When monoclinic B4N2O3 in No. 8 is calculated with HSE06, the computed Eg^dir is 5.53 eV. We ran HSE06 on tetragonal AsCa2FeO6 in No. 99 and found that its computed Eg^dir is 4.03 eV. When triclinic Cl6CsCuI in No. 1 is calculated with HSE06, the computed Eg^dir is 2.78 eV and the computed energy gap including spin-orbit interaction is 2.60 eV. We ran HSE06 on tetragonal Hf3Pd4Sb4 in No. 121 and found that its computed Eg^dir is 1.30 eV, its computed energy gap including spin-orbit interaction is 0.77 eV and its computed min. direct gap (incl. SOC) is 1.24 eV. We ran r2SCAN+rVV10 on monoclinic CsCuPo in No. 12 and found that its computed Eg^dir is 0.48 eV and its computed energy gap including spin-orbit interaction is 0.30 eV. We ran HSE06 on monoclinic Cl8Fe2LiTl in No. 12 and found that its computed Eg^dir is 3.29 eV and its computed energy gap including spin-orbit interaction is 3.22 eV. We ran r2SCAN on oP32-germanium and found that its computed Eg^dir is 0.55 eV. When tetragonal Al3CuSb2Se2 in No. 115 is calculated with HSE06, the computed Eg^dir is 1.34 eV, the computed energy gap including spin-orbit interaction is 1.17 eV, the density is 4.44 g cm⁻³ and the decomposition energy (negative if stable) is 59 meV atom⁻¹. When rhombohedral Ag3Se8TiY3 in No. 166 is calculated with HSE06, the computed Eg^dir is 1.38 eV, the computed energy gap including spin-orbit interaction is 1.26 eV and the computed min. direct gap (incl. SOC) is 1.26 eV. When tetragonal Ba2CuNSe in No. 123 is calculated with HSE06, the computed Eg^dir is 0.81 eV, the density is 5.89 g cm⁻³ and the decomposition energy (negative if stable) is 115 meV atom⁻¹. When orthorhombic CsCuS2TeZr in No. 63 is calculated with HSE06, the computed Eg^dir is 0.39 eV, the computed energy gap including spin-orbit interaction is 0.34 eV and the computed min. direct gap (incl. SOC) is 0.34 eV. When tetragonal lutetium pyrosilicate (Lu2Si2O7) in No. 96 is calculated with GW (G0W0@r2SCAN), the computed Eg^dir is 8.27 eV, the Z factor at the valence band edge is 0.80, the renormalisation factor Z at the conduction-band minimum is 0.86, the computed energy gap including spin-orbit interaction is 7.92 eV and the computed min. direct gap (incl. SOC) is 8.14 eV. As measured, Lu2Si2O7 (C2/m) has an optical gap of 7.15 eV (10 K, exciton peak in synchrotron VUV luminescence excitation). When triclinic C13H15N3O2S in No. 2 is calculated with HSE06, the computed Eg^dir is 5.29 eV and the computed energy gap including spin-orbit interaction is 5.23 eV. We ran HSE06 on rhombohedral As12Ba14Sn3 in No. 146 and found that its computed Eg^dir is 1.56 eV, its computed energy gap including spin-orbit interaction is 1.49 eV and its computed min. direct gap (incl. SOC) is 1.53 eV. We ran HSE06 on monoclinic C12H18Au2CuN6 in No. 4 and found that its computed Eg^dir is 3.25 eV and its computed energy gap including spin-orbit interaction is 3.20 eV. We ran HSE06 on trigonal F6FrRbTe in No. 143 and found that its computed Eg^dir is 6.22 eV, its computed energy gap including spin-orbit interaction is 5.90 eV and its computed min. direct gap (incl. SOC) is 6.07 eV. We ran r2SCAN+U on MnNd2NiO6 double perovskite (remark: 4f levels left out) and found that its computed Eg^dir is 2.36 eV. We ran GW (G0W0@r2SCAN) on orthorhombic H2O5Sr3V2 in No. 71 and found that its computed Eg^dir is 1.86 eV, its computed energy gap including spin-orbit interaction is 1.74 eV, its Z factor at the valence band edge is 0.69 and its renormalisation factor Z at the conduction-band minimum is 0.71. We ran HSEsol on tolbachite (copper(II) chloride) and found that its computed Eg^dir is 2.90 eV. When monoclinic Ag2Br8CaCe in No. 10 is calculated with HSE06, the computed Eg^dir is 1.16 eV, the computed energy gap including spin-orbit interaction is 1.04 eV and the computed min. direct gap (incl. SOC) is 1.04 eV. We ran r2SCAN+rVV10 on Rb3CeSm3Se8 in R-3m (remark: 4f levels left out) and found that its computed Eg^dir is 1.10 eV. We ran HSE06 on rhombohedral C7Ga8Zr in No. 166 and found that its computed Eg^dir is 1.48 eV, its computed energy gap including spin-orbit interaction is 0.39 eV, its density is 6.17 g cm⁻³ and its decomposition energy (negative if stable) is 430 meV atom⁻¹. When C10H6O6 in C2/c is calculated with HSE06, the computed Eg^dir is 3.24 eV and the computed energy gap including spin-orbit interaction is 3.22 eV. When monoclinic AsRuTe in No. 4 is calculated with r2SCAN, the computed Eg^dir is 1.12 eV and the computed energy gap including spin-orbit interaction is 0.97 eV.